{"formula": "tetragonal rubidium copper bromide Rb2CuBr4", "sg": "#123", "xc": "r2SCAN+rVV10", "energy above hull [meV/atom]": 25, "cohesive energy [eV/atom]": 2.98, "density [g/cm³]": 3.65}
{"formula": "triclinic Pr2(C2O4)(HPO3)2·4H2O", "sg": "#2", "xc": "r2SCAN", "field gradient Vzz (C) [×10²¹ V/m²]": 3.83, "field gradient's asymmetry (C)": 0.27, "field gradient Vzz (P) [×10²¹ V/m²]": 2.32, "field gradient's asymmetry (P)": 0.69}
{"formula": "orthorhombic ferric fluoride", "sg": "#51", "xc": "HSE06", "volume [Å³/atom]": 14.8, "expt.": "FeF3 (R-3c): volume 12.98 Å³/atom (diffraction)"}
{"formula": "orthorhombic Sr3TeS2", "sg": "#71", "case": "point defect V_Sr, site 4i at 0 0 0.32", "xc": "r2SCAN+rVV10 with HSE06 band edges", "remark": "further charges may be stable", "zero phonon line (electron capture at charge -1) [eV]": 1.72, "relaxation energy (electron capture at charge -1) [eV]": 0.59, "mean phonon energy (electron capture at charge -1) [meV]": 17, "lower bound on the Huang Rhys factor (electron capture at charge -1)": 34.8, "classical barrier to nonradiative capture (electron capture at charge -1) [eV]": 0.54, "emission peak if radiative (electron capture at charge -1) [eV]": 1.13}
{"formula": "tetragonal intermetallic Ti2CrIr", "sg": "#123", "xc": "r2SCAN", "states at Fermi level with spin-orbit coupling [per eV per atom]": 0.50, "cohesive energy with spin-orbit coupling [eV/atom]": 5.36}
{"formula": "monoclinic CsAlP2Se2S5", "sg": "#5", "xc": "r2SCAN+rVV10", "energy above hull [meV/atom]": 6, "cohesive energy [eV/atom]": 3.66, "density [g/cm³]": 3.14}
{"formula": "sillenite Bi12AlO20", "xc": "r2SCAN", "states at Fermi level with spin-orbit coupling [per eV per atom]": 0.38}
{"formula": "orthorhombic lanthanum indium silver sulfide La2In3AgS8", "sg": "#44", "xc": "PET-OMAD-S (machine-learned potential)", "volume [Å³/atom]": 25.0}
{"formula": "rhombohedral Cs2RuTe3O12", "sg": "#166", "xc": "HSE06", "theoretical least direct gap [eV]": 2.15}
{"formula": "rhombohedral scandium indium gallium nitride Sc2In2GaN5", "sg": "#166", "xc": "r2SCAN", "volume [Å³/atom]": 11.5}
{"formula": "rhombohedral dirhodium trioxide", "sg": "#167", "xc": "PET-OMat (a learned potential that was trained on PBE), at its own relaxed structure and not DFT's", "formation energy [eV/atom]": -0.69, "expt.": "Rh2O3 (phase not stated): formation enthalpy -382.39 kJ/mol (298 K)"}
{"formula": "Pnma LaRhO3(100) on Pm-3m SrTiO3(110)", "xc": "r2SCAN+rVV10", "work of separation [J/m²]": 3.28, "shortest distance across [Å]": 1.93, "interface dipole [eV]": 0.263}
{"formula": "rutile germanium(IV) oxide", "case": "point defect Sb_Ge", "xc": "HSE06", "remark": "further charges may be stable", "transition level above valence band (+1/0) [eV]": 3.74, "transition level below conduction band (+1/0) [eV]": 0.02}
{"formula": "monoclinic barium silver indium phosphide BaAgInP2", "sg": "#12", "xc": "r2SCAN+rVV10", "field gradient Vzz (Ba) [×10²¹ V/m²]": -10.9, "field gradient's asymmetry (Ba)": 0.03, "quadrupole coupling size (Ba) [MHz]": 62.4, "highest NQR line (Ba) [MHz]": 31.2, "field gradient Vzz (Ag) [×10²¹ V/m²]": 7.38, "field gradient's asymmetry (Ag)": 0.19}
{"formula": "orthorhombic CsHI", "sg": "#71", "xc": "r2SCAN+rVV10", "quadrupole coupling size (H) [MHz]": 0.210, "highest NQR line (H) [MHz]": 0.159, "field gradient Vzz (I) [×10²¹ V/m²]": -0.96, "field gradient's asymmetry (I)": 0.43, "quadrupole coupling size (I) [MHz]": 16.0, "highest NQR line (I) [MHz]": 4.65}
{"formula": "titanite-type CaAlSiO4F", "case": "point defect H_i, in the growth that favours it most", "xc": "r2SCAN with HSE06 band edges", "formation energy with Fermi level at valence band top (charge +1) [eV]": -1.87, "formation energy with Fermi level at valence band top (charge 0) [eV]": 3.56, "formation energy with Fermi level at valence band top (charge -1) [eV]": 7.44}
{"formula": "trigonal strontium zincate", "sg": "#152", "xc": "HISS", "volume [Å³/atom]": 15.0, "expt.": "SrZnO2 (Pnma): volume 13.90 Å³/atom (diffraction)"}
{"formula": "orthorhombic AgPSe", "sg": "#62", "case": "+1.6% biaxial strain in the (001) plane", "xc": "MVS", "density of states within about 0.4 eV of the Fermi level [states/eV per atom]": 0.120}
{"formula": "Sr2IrPtSn4", "sg": "Amm2", "xc": "r2SCAN", "electrons per atom (filled shells, Sn 5p)": 2.9, "band centre from the Fermi level (filled shells, Sn 5p) [eV]": -3.05}
{"formula": "triclinic lanthanum yttrium oxide La3Y5O12", "sg": "#1", "xc": "HSE06", "theoretical band gap [eV]": 5.03}
{"formula": "tetragonal manganese selenogallate", "sg": "#111", "case": "(110) slab, terminated by a half layer of MnSe2, with Se beneath, from the bulk band edges", "xc": "HSE06", "surface ionization energy [eV]": 6.59}
{"formula": "rhombohedral discandium trisulfide", "sg": "#167", "xc": "r2SCAN", "hole mass (in the ab plane) [m_e]": 0.90, "hole mass (along c) [m_e]": 0.51}
{"formula": "CuNiP2O7", "sg": "C2", "xc": "HSE06", "sizes of the largest moments within atomic spheres (Ni) [μB]": 1.73, "sizes of the largest moments within atomic spheres (Cu) [μB]": 0.80}
{"formula": "monoclinic intermetallic Ba3RhIn", "sg": "#12", "xc": "r2SCAN", "electrons per atom (filled shells, In 5p)": 2.9, "band centre from the Fermi level (filled shells, In 5p) [eV]": -1.10}
{"formula": "triclinic intermetallic Ag4Al5", "sg": "#2", "xc": "PET-MAD-S 1.6 (machine-learned potential)", "formation energy [eV/atom]": -0.02}
{"formula": "Ni3B7O13Cl", "sg": "F-43c", "xc": "r2SCAN+U", "largest spin moment within a sphere [μB]": 1.72, "mean spin splitting in the top 1 eV of filled states [eV]": 0.008, "mean spin splitting in the bottom 1 eV of empty states [eV]": 0.00, "best other order less best altermagnet [meV per magnetic atom]": 1.1}
{"formula": "tetragonal intermetallic PtAuAl4", "sg": "#123", "xc": "r2SCAN", "least plasma energy over polarisations [eV]": 7.61, "ratio of the second-greatest to the greatest of the three principal plasma energies": 1, "share of sunlight that a flat surface absorbs [%]": 20, "transmittance of daylight through a film 10 nm thick [%]": 64, "plasmonic quality −ε1/ε2 at 633 nm": 4.01, "reflectance at 633 nm [%]": 88}
{"formula": "tetragonal silver gallium ditelluride", "sg": "#115", "xc": "HSE06", "theoretical band gap [eV]": 0.51, "expt.": "AgGaTe2 (I-42d): band gap 1.36 eV"}
{"formula": "tetragonal Cu2GaBSe4", "sg": "#82", "xc": "r2SCAN", "shear modulus [GPa]": 40.3, "Young's modulus [GPa]": 104, "Poisson ratio": 0.29, "density [g/cm³]": 5.63, "hydrostatic bulk modulus [GPa]": 81.4, "universal anisotropy index": 0.59}
{"formula": "SrCaCuAu", "sg": "Amm2", "xc": "r2SCAN", "quadrupole coupling size (Ca) [MHz]": 0.891, "highest NQR line (Ca) [MHz]": 0.190, "field gradient Vzz (Cu) [×10²¹ V/m²]": -3.87, "field gradient's asymmetry (Cu)": 0.25, "quadrupole coupling size (Cu) [MHz]": 20.6, "highest NQR line (Cu) [MHz]": 10.4}
{"formula": "trigonal potassium sodium rhodium hydride K2NaRhH6", "sg": "#164", "xc": "mBEEF", "theoretical widest gap near the Fermi level [eV]": 3.579, "theoretical gap between filled and empty levels [eV]": 3.579}
{"formula": "monoclinic iron niobium telluride FeNbTe3", "sg": "#11", "xc": "r2SCAN + SOC", "orbital moments (spins along b, Fe) [μB]": 0.104, "orbital moments (spins along b, Nb) [μB]": -0.002, "orbital moments (spins along [1 0 0.48], Fe) [μB]": 0.082, "orbital moments (spins along [1 0 0.48], Nb) [μB]": -0.004}